1. Pt2Al3 (space group P-3m1), at 600 K: r2SCAN (remark: metallic, and in good metals electrons carry most of the heat; by r2SCAN, their part is 120 W/(m K) at 300 K; the lattice part leaves out scattering by electrons, so may be too high) κ_ph ∥ a 4.1 W m-1 K-1, lattice thermal conductivity along the b axis 4.1 W m-1 K-1, κ_lat (c axis) 4.6 W m-1 K-1
2. β-tungsten monoboride (space group No. 63), at T = 600 K: r2SCAN (remark: metallic, and in good metals electrons carry most of the heat; by r2SCAN, their part is 56 W/(m K) at 300 K; the lattice part leaves out scattering by electrons, so may be too high) κ_lat 13 W m-1 K-1, phonon thermal conductivity of the isotopically pure crystal 14 W m-1 K-1, lattice thermal conductivity at a grain size of 100 nm 9.5 W m-1 K-1, lattice thermal diffusivity α_L 3.6 mm²/s, volumetric heat capacity at constant volume 3.68 MJ/(m³ K), anharmonic linewidth/frequency (heat-capacity-weighted, %) 2.5
3. niobium(IV) oxide (space group No. 5), at T = 300 K: r2SCAN (remark: metallic, and in good metals electrons carry most of the heat; the lattice part leaves out scattering by electrons, so may be too high) κ_ph ∥ a 6.1 W m-1 K-1, lattice thermal conductivity along the b axis 6.6 W m-1 K-1, κ_lat (c axis) 5.2 W m-1 K-1; vs measured: NbO2 (I41/a): thermal conductivity 3 W/(m K) (film, 68 nm, in the basal plane, 295 K, time-domain thermoreflectance), thermal conductivity 2.9 W/(m K) (film, 52 nm, along c, 295 K, time-domain thermoreflectance)
4. V₃ZnO₇ (space group No. 2), at T = 300 K: r²SCAN+U κ_ph ∥ a 2.2 W m-1 K-1, lattice thermal conductivity along the b axis 2.0 W m-1 K-1, κ_lat (c axis) 2.1 W m-1 K-1
5. ordered InSb₀.₅As₀.₅ (space group No. 115), at T = 300 K: r²SCAN+rVV10 κ_lat 12 W m-1 K-1, phonon thermal conductivity of the isotopically pure crystal 12 W m-1 K-1, lattice thermal conductivity at a grain size of 100 nm 5.0 W m-1 K-1, lattice thermal diffusivity α_L 9.8 mm²/s, volumetric heat capacity at constant volume 1.27 MJ/(m³ K), anharmonic linewidth/frequency (heat-capacity-weighted, %) 1.1
6. Cu₃SrO₄ (space group No. 65), at T = 600 K: r2SCAN κ_ph ∥ a 4.5 W m-1 K-1, lattice thermal conductivity along the b axis 4.1 W m-1 K-1, κ_lat (c axis) 1.6 W m-1 K-1
7. Mg₆SeS₅ (space group No. 12), at T = 300 K: r2SCAN κ_ph ∥ a 6.5 W m-1 K-1, lattice thermal conductivity along the b axis 6.1 W m-1 K-1, κ_lat (c axis) 6.5 W m-1 K-1
8. GaMnLa₂O₆ (space group No. 14), at T = 600 K: r²SCAN+U κ_lat 2.4 W m-1 K-1, phonon thermal conductivity of the isotopically pure crystal 2.4 W m-1 K-1, lattice thermal conductivity at a grain size of 100 nm 2.1 W m-1 K-1, lattice thermal diffusivity α_L 0.75 mm²/s, volumetric heat capacity at constant volume 3.24 MJ/(m³ K), anharmonic linewidth/frequency (heat-capacity-weighted, %) 6.8
9. zinc silicon diarsenide (space group No. 160), at T = 600 K: r2SCAN (remark: metallic, and in good metals electrons carry most of the heat; the lattice part leaves out scattering by electrons, so may be too high) κ_lat 7.6 W m-1 K-1, phonon thermal conductivity of the isotopically pure crystal 7.6 W m-1 K-1, lattice thermal conductivity at a grain size of 100 nm 4.4 W m-1 K-1, lattice thermal diffusivity α_L 4.1 mm²/s, volumetric heat capacity at constant volume 1.86 MJ/(m³ K), anharmonic linewidth/frequency (heat-capacity-weighted, %) 2.5
10. VAlO₃ (space group No. 11), at T = 300 K: r²SCAN+U κ_ph ∥ a 22 W m-1 K-1, lattice thermal conductivity along the b axis 32 W m-1 K-1, κ_lat (c axis) 22 W m-1 K-1
11. thorium oxide telluride (space group No. 129), at T = 600 K: r²SCAN+rVV10 κ_ph ∥ a 3.3 W m-1 K-1, lattice thermal conductivity along the b axis 3.3 W m-1 K-1, κ_lat (c axis) 1.2 W m-1 K-1
12. Ni₂MgTeO₆ (space group No. 14), at T = 300 K: r²SCAN+U κ_lat 2.3 W m-1 K-1, phonon thermal conductivity of the isotopically pure crystal 2.3 W m-1 K-1, lattice thermal conductivity at a grain size of 100 nm 1.9 W m-1 K-1, lattice thermal diffusivity α_L 0.78 mm²/s, volumetric heat capacity at constant volume 2.97 MJ/(m³ K), anharmonic linewidth/frequency (heat-capacity-weighted, %) 6.3